Simulation summary

- BeMgP₄Sn₂ [I4̄, no. 82], temp. 300 K: DFT-r2SCAN lattice thermal conductivity 21 W m-1 K-1, κL (isotopically pure) 23 W m-1 K-1, phonon thermal conductivity for a grain size of 100 nm 7.1 W m-1 K-1, phonon thermal diffusivity 13 mm²/s, CV/V 1.59 MJ/(m³ K), anharmonic phonon linewidth as a percentage of phonon frequency (weighted by heat capacity) 0.47
- NaBi2IrO6 [P21/c]: DFT-r2SCAN CB effective mass me* at 4° from the a* direction 1.6 m0, effective mass of electrons along the crystallographic b axis 2.0 m0, effective mass of electrons at an angle of 4° to the crystallographic c axis 4.1 m0
- Lu₂O₇Si₂ [P4₃2₁2, no. 96]: DFT-r2SCAN Fröhlich α (electrons) 2.01, e⁻ polaron binding energy 143 meV, electron polaron effective mass 0.71 m0, average ħω_LO 69 meV
- Hf2Zn3Ga3 [Pmmm]: DFT-r2SCAN DOS at the Fermi level 0.22 per eV per atom
- NbZrTi2N4 [Pmm2]: DFT-HSE06 (remark: doubtful: it includes the strain energy of another functional's geometry) formation enthalpy -1.58 eV/atom
- CaYPd4Al2 [P-6m2]: DFT-PBEsol room-temperature resistivity 14.2 μΩ·cm
- Ca₂InRh₂Sn₃ [Cm, no. 8]: DFT-r2SCAN number of electrons in occupied 5s states per Sn atom 1.4, EF-referenced center of mass of the occupied Sn 5s partial DOS -7.65 eV, number of electrons in occupied 5p states per Sn atom 2.9, EF-referenced center of mass of the occupied Sn 5p partial DOS -2.99 eV
- BaO₃Pt [P6₃mc, no. 186], temp. 600 K: DFT-r2SCAN lattice thermal conductivity along the a axis within a single 100 nm grain 1.0 W m-1 K-1, b-axis lattice thermal conductivity of a single 100 nm grain 1.0 W m-1 K-1, lattice thermal conductivity along the c axis within a single 100 nm grain 11 W m-1 K-1
- TbNiAl2 [Cmcm]: DFT-r2SCAN number of electrons in occupied 5d states per Tb atom 2.2, EF-referenced center of mass of the occupied Tb 5d partial DOS -2.17 eV, number of electrons in occupied 3d states per Ni atom 8.9, EF-referenced center of mass of the occupied Ni 3d partial DOS -2.17 eV, number of electrons in occupied 3p states per Al atom 2.3, EF-referenced center of mass of the occupied Al 3p partial DOS -2.81 eV
- F₁₁FrPa₂ [Ibam, no. 72]: DFT-r2SCAN EFG tensor eigenvalue Vzz for Fr -14.2 ×10²¹ V/m², asymmetry parameter η of the Fr EFG tensor 0.32, EFG tensor eigenvalue Vzz for Pa 29.8 ×10²¹ V/m², asymmetry parameter η of the Pa EFG tensor 0.43
- AuLa₂Si [P2₁/m, no. 11]: DFT-r2SCAN average imaginary part of the interband relative permittivity (800–2500 nm) 24
- Ba3RhZn2 [Pnma]: DFT-r2SCAN ρλ along the worst axis 58.6 ×10⁻¹⁶ Ω m²
- Au₂Cd₂CuInY₃ [Amm2, no. 38]: DFT-r2SCAN real permittivity ε′ at 633 nm -5.3, ε2 at 633 nm 20
- CaLa₂Zn₈ [Immm, no. 71]: DFT-r2SCAN ratio of absorption cross-section to particle volume for a small sphere suspended in water at wavelengths of 400 to 700 nm 20 μm²/μm³, ratio of absorption cross-section to particle volume for a small sphere suspended in water at wavelengths of 700 to 1350 nm 4.8 μm²/μm³
- Ba₂CaO₅Sr₂ [Cm, no. 8]: vdW-DF3-opt2 (remark: doubtful: the cell and its end members may not have kept one structure) mixing energy relative to Sr₄CaO₅ and Ba₄CaO₅ in the I4/m structure 24.75 meV per atom
- Cu₂LaNi₃ [Cmmm, no. 65]: DFT-r2SCAN magnitude of the Cu quadrupole coupling constant 30.5 MHz, highest zero-field quadrupole resonance frequency of the Cu nuclei 17.0 MHz
- monoclinic MoO₄Zn, biaxial ε∥ = -3%, (100) plane: DFT-HSE06 length of lattice vector a 4.826 Å, b 5.613 Å, lattice parameter c 4.707 Å, ρ 5.869 g/cc, mean NN distance 1.831 Å, shortest Mo–X distance (X in the first shell) 1.755 Å [measured: MoO4Zn (P2/c): a = 4.699, b = 5.749, c = 4.904 Å (powder X-ray diffraction, on the paper's own axes); unstrained MoO4Zn (P-1): density 4.34 g/cm³]
- beta-Sn, uniaxial strain ∥ [100]: +0.5%: DFT-PBEsol softest optical mode frequency at q = 0 (negative if unstable) 43.94 cm⁻¹
- Pt₂Y₃ [R3̄, no. 148]: DFT-r2SCAN formation enthalpy -1.13 eV/atom
- K2ScTlCl6 [R3], R3 order with 80% unlike pairs: DFT-PBEsol (remark: doubtful) average electron effective mass 3.92 m0
- ML arsenene/Pt₃Sn(111) interface: r²SCAN+rVV10 unrelaxed work of separation W_sep 1.48 J/m^2, monolayer–substrate separation 2.46 Å, work function Φ of the contact 5.00 eV, shift of the vacuum level caused by the 2D overlayer -0.548 eV
- Co₂Ga₄NiY [R3̄m, no. 166]: DFT-r2SCAN (remark: metallic, and in good metals electrons carry most of the heat) ratio of bulk modulus to shear modulus 1.82, compressional wave velocity 5.07 km s⁻¹, sound velocity vT (shear mode) 2.86 km s⁻¹, average speed of sound 3.18 km s⁻¹, Debye temperature 383 K, minimum lattice thermal conductivity κ_min 0.98 W m-1 K-1
- Co₂Ni₇Y₃ [R3̄m, no. 166]: r²SCAN+SOC orbital moment of Co for c-axis magnetisation 0.138 μ_B, orbital moment per Co atom (M ∥ a) 0.076 μ_B
- BrF₆K₃Se [P4/mbm, no. 127]: DFT-r2SCAN splitting of the top two valence bands 0.00 eV
- NbO₅RbSr₂ [Immm, no. 71]: DFT-r2SCAN electron density-of-states effective mass 3.0 m0, effective density of states for electrons at T = 300 K 1.3e+20 per cm³, energy separation to the next conduction band 0.01 eV, effective mass of holes 4.1 m0, density of states effective mass of holes 7.7 m0, VB effective density of states at 300 K 5.4e+20 per cm³
- Sc2NiP [Amm2]: DFT-r2SCAN plasma frequency 3.00 eV, rms Fermi velocity ⟨v_F²⟩^(1/2) 3.52 ×10⁵ m/s, λ × ρ0 20.4 ×10⁻¹⁶ Ω m², ħω_p,min 2.08 eV, ωp,max 4.11 eV, ρ × λ (best axis) 11.7 ×10⁻¹⁶ Ω m²
- NiPtRh₃ [C2/m, no. 12]: r²SCAN+SOC anisotropy constant K 0.48 MJ/m³, magneto-crystalline anisotropy energy E_MCA 0.20 meV per magnetic atom, anisotropy field 3.5 T, hardness parameter κ 2.28, BH_max limit 23 kJ/m³, spin magnetization 0.34 T
- C₅Ta₂Ti₄(101̄) slab [C2/m, no. 12], top layer Ta, then Ti₄C₅: DFT-r2SCAN vacuum work function 3.76 eV
- Lu2O3 [Ia-3], holes: r²SCAN+SOC peak thermoelectric power factor per relaxation time at 300 K 4.5 ×10¹⁰ W/(m K² s), peak thermoelectric power factor per relaxation time at 600 K 6.3 ×10¹⁰ W/(m K² s), peak thermoelectric power factor per relaxation time at 900 K 7.0 ×10¹⁰ W/(m K² s)
- amorphous (TiO₂)₀.₇₀₂(WO₃)₀.₂₃₄(Nb₂O₅)₀.₀₆₄: r²SCAN+rVV10 (remark: a learned potential made the glass) electronic contribution to the dielectric constant 4.97, ε(0) 25.3
- C₂Mo₄SiZn [P6̄m2, no. 187], lattice fixed to that of Mo₄ZnGaC₂: DFT-r2SCAN e-ph resistivity at 300 K (I ∥ ab) 35.55 μΩ·cm, ρc (phonon-limited, 300 K) 311.9 μΩ·cm, total EPC strength λ 1.053, electron mean free path at 300 K 2.591 nm
- Ag₂BaS₃SiTe [P1, no. 1]: r²SCAN+rVV10 ratio of bulk modulus to shear modulus 2.37, compressional wave velocity 3.42 km s⁻¹, sound velocity vT (shear mode) 1.78 km s⁻¹, average speed of sound 1.99 km s⁻¹, Debye temperature 203 K, minimum lattice thermal conductivity κ_min 0.46 W m-1 K-1